According to r²SCAN+rVV10, KAmPo2 [R-3m] has an energy above the convex hull of 9 meV atom⁻¹, an E_coh per atom of 3.28 eV/atom, a DOS(EF) of 0.82 per eV per atom, a Sommerfeld parameter γ from the bare DOS at EF of 7.72 mJ/(mol K²), a crystallographic density Dx of 7.44 g cm⁻³ and a formation energy with SOC of -1.129 eV/atom.
According to r²SCAN, ordered Hf0.5Ti0.5Si2 [Amm2] has an energy above the convex hull of 11 meV atom⁻¹, an E_coh per atom of 5.50 eV/atom, a DOS(EF) of 0.19 per eV per atom, a Sommerfeld parameter γ from the bare DOS at EF of 1.32 mJ/(mol K²), a crystallographic density Dx of 6.17 g cm⁻³ and a formation energy with SOC of -0.547 eV/atom.
At the r²SCAN+U level, Mg3FeSi2O8 [Pmc21] shows a CV,m at 50 K of 15 J/(mol K), a CV,m at 100 K of 73 J/(mol K), a CV,m at 200 K of 178 J/(mol K), a CV,m at 298 K of 238 J/(mol K), a CV,m at 600 K of 311 J/(mol K) and a CV,m at 1000 K of 333 J/(mol K).
At the r²SCAN level, MgVRuRh [F-43m] shows an energy above the convex hull of 55 meV atom⁻¹, an E_coh per atom of 4.93 eV/atom, a DOS(EF) of 0.07 per eV per atom, a Sommerfeld parameter γ from the bare DOS at EF of 0.72 mJ/(mol K²) and a crystallographic density Dx of 8.42 g cm⁻³.
At the r²SCAN+rVV10 level, glassy Sn0.49Zn0.26Al0.18In0.07O1.62 (remark: a learned potential made the glass) shows a vibrational entropy (300 K) of 2.33 k_B per atom and an E_ZPE of 69.8 meV atom⁻¹.
According to r²SCAN, intermetallic ZrTi6Bi6 [P6/mmm] has an energy above the convex hull of 0.0 meV atom⁻¹, an E_coh per atom of 3.95 eV/atom, a DOS(EF) of 0.46 per eV per atom, a Sommerfeld parameter γ from the bare DOS at EF of 14.0 mJ/(mol K²), a crystallographic density Dx of 9.65 g cm⁻³ and a formation energy with SOC of -0.257 eV/atom.
At the r²SCAN level, GaSiO3 [P-31m] shows a CV,m at 50 K of 6.0 J/(mol K), a CV,m at 100 K of 22.0 J/(mol K), a CV,m at 200 K of 55.0 J/(mol K), a CV,m at 298 K of 79.5 J/(mol K), a CV,m at 600 K of 109.5 J/(mol K) and a CV,m at 1000 K of 118.5 J/(mol K).
At the PBEsol+DMFT level, a (100)-oriented surface of ZrCoSi (zirconium cobalt silicide) [P4/nmm] (13.0-Å-thick slab) shows an electronic specific heat coefficient of 5.406 mJ/(mol K²).
At the PET-OMat, harmonic, on a structure that the potential relaxed and DFT didn't level, Sr4TaP [P-3m1] shows a MLIP ratio of the top to the bottom of the first phonon gap (1 if gapless) of 1.07, a zero-point vibrational energy (ZPVE) from a machine-learning interatomic potential of 19.3 meV atom⁻¹ and a vibrational contribution to the entropy at T = 298 K (ML potential) of 278.4 J/(mol K).
According to r²SCAN, intermetallic CaCuAl3 [Pnma] has an energy above the convex hull of 23 meV atom⁻¹, an E_coh per atom of 3.67 eV/atom, a DOS(EF) of 0.27 per eV per atom, a Sommerfeld parameter γ from the bare DOS at EF of 3.20 mJ/(mol K²) and a crystallographic density Dx of 3.34 g cm⁻³.
According to r²SCAN+U+rVV10, Rb3Ag2NiBr9 (rubidium silver nickel bromide) [P-3m1] has an energy above the convex hull of 34 meV atom⁻¹, a DOS(EF) of 0.24 per eV per atom, a Sommerfeld parameter γ from the bare DOS at EF of 8.7 mJ/(mol K²) and a crystallographic density Dx of 4.74 g cm⁻³.
According to r²SCAN, intermetallic YMgGa2 [P4/mmm] has an energy above the convex hull of 80 meV atom⁻¹, an E_coh per atom of 3.38 eV/atom, a DOS(EF) of 0.28 per eV per atom, a Sommerfeld parameter γ from the bare DOS at EF of 2.60 mJ/(mol K²) and a crystallographic density Dx of 5.18 g cm⁻³.
According to r²SCAN+rVV10, ordered ZnTe0.25Se0.75 [P-43m] has an average atomic volume at 300 K of 24.01 Å3/atom, a mass density at 300 K of 5.41 g cm⁻³, a static bulk modulus B0 of 63 GPa, a bulk modulus K at T = 0 K of 62 GPa, a bulk modulus K at T = 300 K of 61 GPa and a Cp(300 K) of 47.8 J/(mol K).
At the PBEsol+DMFT level, Ti2Se3 [R-3c] shows an electronic specific heat coefficient of 16.545 mJ/(mol K²).
According to r²SCAN+rVV10, ordered Mg0.25Hg0.25Cd0.5S [I-42m] has a vib. entropy (50 K) of 13.6 J/(mol K), a vib. entropy (100 K) of 28.8 J/(mol K), a vib. entropy (200 K) of 53.4 J/(mol K), a vib. entropy (298 K) of 70.8 J/(mol K), a vib. entropy (600 K) of 104.0 J/(mol K) and a vib. entropy (1000 K) of 129.2 J/(mol K).
According to PBEsol+DMFT, TiFe2Ga [P4/mmm] has an electronic specific heat coefficient of 21.368 mJ/(mol K²).
At the r²SCAN level, post-perovskite MgGeO3 [Cmcm] shows a lowest ω_opt(Γ) (< 0 if imaginary) of 127.2 cm⁻¹, a mean coefficient of linear thermal expansion at T = 300 K of 11.76 ×10⁻⁶ K⁻¹, a thermodynamic Grüneisen parameter γth at 300 K of 2.046, a heat capacity Cp at 300 K of 91.65 J/(mol K) and a S(298.15 K) of 76.05 J/(mol K). As measured, MgGeO3 (R-3) has a linear thermal expansion coefficient of 7.77 10⁻⁶/K (333 K, X-ray powder diffraction). As measured, MgGeO3 (phase not stated) has a standard entropy of 70.5 J/(mol K) (298 K).
At the r²SCAN, harmonic, at constant volume level, ordered W0.5Mo0.5B [Amm2] shows a r²SCAN-calculated harmonic lattice heat capacity Cv at 298 K of 37.0 J/(mol K).
At the r²SCAN level, intermetallic BaIrPtGa2 [P4/nmm] shows an energy above the convex hull of 54 meV atom⁻¹, an E_coh per atom of 4.83 eV/atom, a DOS(EF) of 0.44 per eV per atom, a Sommerfeld parameter γ from the bare DOS at EF of 5.25 mJ/(mol K²), a crystallographic density Dx of 10.73 g cm⁻³ and a formation energy with SOC of -0.706 eV/atom.
According to GGA-PBEsol, Ba2CuO3 (barium copper oxide) [Immm] has a lowest ω_opt(Γ) (< 0 if imaginary) of 88.08 cm⁻¹, a mean coefficient of linear thermal expansion at T = 300 K of 15.44 ×10⁻⁶ K⁻¹, a thermodynamic Grüneisen parameter γth at 300 K of 1.926, a heat capacity Cp at 300 K of 137.58 J/(mol K) and a S(298.15 K) of 176.28 J/(mol K).
According to GGA-PBEsol, layered hexagonal MgMoN2 (at a pressure of 6 GPa) has a S(298.15 K) of 46.96 J/(mol K).
At the r²SCAN level, ScAu2Al2 [I4/mmm] shows an energy above the convex hull of 80 meV atom⁻¹, an E_coh per atom of 4.23 eV/atom, a DOS(EF) of 0.56 per eV per atom, a Sommerfeld parameter γ from the bare DOS at EF of 6.60 mJ/(mol K²), a crystallographic density Dx of 8.87 g cm⁻³ and a formation energy with SOC of -0.660 eV/atom.
At the PBEsol+DMFT level, AuNiSb (gold nickel antimonide) [F-43m] shows an electronic specific heat coefficient of 4.557 mJ/(mol K²).
At the r²SCAN level, Rb2TaTe3O12 [R-3m] shows an energy above the convex hull of 19 meV atom⁻¹, an E_coh per atom of 4.49 eV/atom, a DOS(EF) of 0.15 per eV per atom, a Sommerfeld parameter γ from the bare DOS at EF of 6.3 mJ/(mol K²), a crystallographic density Dx of 5.60 g cm⁻³ and a formation energy with SOC of -1.678 eV/atom.
According to r²SCAN, LaZrTaN3 (lanthanum zirconium tantalum nitride) [P21/m] has an energy above the convex hull of 54 meV atom⁻¹, an E_coh per atom of 6.93 eV/atom, a DOS(EF) of 0.29 per eV per atom, a Sommerfeld parameter γ from the bare DOS at EF of 4.08 mJ/(mol K²), a crystallographic density Dx of 9.39 g cm⁻³ and a formation energy with SOC of -1.608 eV/atom.
At the r²SCAN+rVV10 level, intermetallic Ce2Pb3Bi3 [Pmmm] shows an energy above the convex hull of 36 meV atom⁻¹, an E_coh per atom of 3.74 eV/atom, a DOS(EF) of 0.73 per eV per atom, a Sommerfeld parameter γ from the bare DOS at EF of 13.76 mJ/(mol K²), a crystallographic density Dx of 10.66 g cm⁻³ and a formation energy with SOC of -0.550 eV/atom.
At the r²SCAN level, Ti2Pt2GaSb (titanium platinum gallium antimonide) [I-42d] shows a vib. entropy (50 K) of 17.4 J/(mol K), a vib. entropy (100 K) of 61.2 J/(mol K), a vib. entropy (200 K) of 139.2 J/(mol K), a vib. entropy (298 K) of 193.2 J/(mol K), a vib. entropy (600 K) of 294.0 J/(mol K) and a vib. entropy (1000 K) of 369.6 J/(mol K).
According to r²SCAN+U, Ag3PuI2Cl6 [C2/m] has an energy above the convex hull of 66 meV atom⁻¹, a DOS(EF) of 0.50 per eV per atom, a Sommerfeld parameter γ from the bare DOS at EF of 14.2 mJ/(mol K²), a crystallographic density Dx of 4.96 g cm⁻³ and a total DOS at the Fermi energy calculated with SOC of 0.64 per eV per atom.
According to r²SCAN, LaP5O14 [P21/c] has a vib. entropy (50 K) of 30 J/(mol K), a vib. entropy (100 K) of 94 J/(mol K), a vib. entropy (200 K) of 222 J/(mol K), a vib. entropy (298 K) of 332 J/(mol K), a vib. entropy (600 K) of 590 J/(mol K) and a vib. entropy (1000 K) of 816 J/(mol K).
According to r²SCAN, intermetallic CaYZn10 [Pmmm] has an energy above the convex hull of 0.0 meV atom⁻¹, an E_coh per atom of 2.05 eV/atom, a DOS(EF) of 0.30 per eV per atom, a Sommerfeld parameter γ from the bare DOS at EF of 8.4 mJ/(mol K²) and a crystallographic density Dx of 6.46 g cm⁻³.
According to r²SCAN+rVV10, LaPdScTe3 (lanthanum palladium scandium telluride) [P21/m] has an energy above the convex hull of 7 meV atom⁻¹, an E_coh per atom of 4.83 eV/atom, a DOS(EF) of 0.05 per eV per atom, a Sommerfeld parameter γ from the bare DOS at EF of 0.78 mJ/(mol K²), a crystallographic density Dx of 6.88 g cm⁻³ and a formation energy with SOC of -1.422 eV/atom.
At the r²SCAN level, Co3Te2Se2 [C2/m] shows an energy above the convex hull of 68 meV atom⁻¹, an E_coh per atom of 3.57 eV/atom, a DOS(EF) of 0.33 per eV per atom, a Sommerfeld parameter γ from the bare DOS at EF of 5.39 mJ/(mol K²), a crystallographic density Dx of 7.50 g cm⁻³ and a formation energy with SOC of -0.174 eV/atom.